Calculated properties

| Crystal | Symmetry | System | Method | Mean atomic volume [Å^3/atom] | expt. |
|---|---|---|---|---|---|
| cubic Ga$_5$La$_3$O$_{12}$ | Ia$\bar{3}$d, cubic | - | HSE06+D3 | 12.4 | - |
| rhombohedral Se | R$\bar{3}$m, rhombohedral | under 4 GPa | rVV10 | 24.3 | Se (P21/c) at ambient pressure: volume = 30.28 Å³/atom (diffraction) |
| orthorhombic MoTi | Imma, orthorhombic | - | r²SCAN | 16.0 | - |
| monoclinic TiSnZr$_2$Te$_8$ | C2/m, monoclinic | -1.5% (001) biaxial strain | r2SCAN+D3(BJ) | 31.1 | - |
| orthorhombic SrBaB$_2$F$_{10}$ | Imm2, orthorhombic | - | PET-MAD-S 1.6+D3(BJ) (machine-learned potential) | 12.8 | - |
| triclinic SnZrNbWS$_8$ | P$\bar{1}$, triclinic | - | SG4 | 21.3 | - |
| Li3Sc2USe6 | C2/m | - | r²SCAN | 22.0 | - |
| tetragonal Ir$_3$Ti$_5$ | P4/mmm, tetragonal | - | HSE | 15.0 | - |
| monoclinic CsHBrI | Pm, monoclinic | - | PET-MAD-S 1.6 (machine-learned potential) | 42.9 | - |
| cubic Cr$_4$GeSe$_8$ | F$\bar{4}$3m, cubic | - | r²SCAN | 22.2 | - |
| trigonal Cu$_4$Pt$_7$Ni | P$\bar{3}$m1, trigonal | - | r²SCAN | 13.9 | - |
| LaPdSi | P-6m2 | -1.2% uniaxial strain along [1-100] | GGA-PBEsol | 21.7 | - |